Simulation summary

| Crystal | Symmetry | Case | Method | Volume [Å³ per atom] | expt. |
|---|---|---|---|---|---|
| orthorhombic Cd2NaPd | Cmcm, No. 63 | - | r2SCAN meta-GGA | 21.4 | - |
| Os2WTe3 | P4/mmm | - | r2SCAN meta-GGA | 23.4 | - |
| hcp Ag | P63/mmc | +0.5% biaxial strain in the (0001) plane | PET-MAD-S 1.6 (machine-learned potential) | 17.6 | unstrained Ag (P63/mmc): volume = 17.81 Å³/atom (diffraction) |
| cubic HfNi | Fd-3m, No. 227 | - | r2SCAN meta-GGA | 14.9 | - |
| orthorhombic Ba2I5Rb | Cmcm, No. 63 | - | DFT (PBE) | 63.9 | - |
| B2 AlNi | Pm-3m, No. 221 | - | r2SCAN meta-GGA | 11.7 | volume = 11.96 Å³/atom (diffraction) |
| δ-H2Ti | Fm-3m, No. 225 | -1% biaxial strain in the (001) plane | DFT (PBE) | 7.2 | unstrained H2Ti (Fm-3m): volume = 7.42 Å³/atom (diffraction) |
| CaMg2Ag | Cmcm | - | DFT (PBEsol) | 24.1 | - |